First-principles data

- LiI (lithium iodide) (P6_3/mmc): GGA-PBEsol energy of formation -1.39 eV/atom; vs lab value: LiI (cubic, Fm-3m): formation enthalpy = -270.3 kJ/mol (298 K)
- CuPTi4 (P4/mcc): r²SCAN volume 14.9 Å³/atom
- CoGeMnRh (F-43m): r²SCAN largest atomic moment 3.53 μB, magnetisation 1.15 T, size of the spin polarisation at Fermi level 73 %; vs lab value: saturation moment per atom = 1.225 μB (LiMgPdSn-type (Y-type) cubic Heusler, 5 K, vibrating sample magnetometry up to 50 kOe)
- AlN3Sr3 (P6_3/m): GGA-PBE elastic constant C44 36.84 GPa, Poisson's ratio (Hill average) 0.249, longitudinal speed of sound in a polycrystal 4.997 km/s, transverse speed of sound in a polycrystal 2.888 km/s, elastic Debye temperature 354.6 K
- ZrOS (P213), no spin: r2SCAN+rVV10 shear modulus 59.2 GPa, Young's modulus 157 GPa
- fluorite-type Ga2Pt, ε_biax = -2% in the (110) plane: PET-OMAD-S (machine-learned potential) energy relative to the unstrained cell 6.553 meV/atom, mean in-plane stress, positive in tension -3.079 GPa
- Th5Sb4 (P63/mcm): r2SCAN+rVV10 volume 29.1 Å³/atom
- CLi4O4 (Cmcm): r²SCAN density 2.47 g/cm³, energy above competing phases 141 meV/atom, cohesive energy 4.68 eV/atom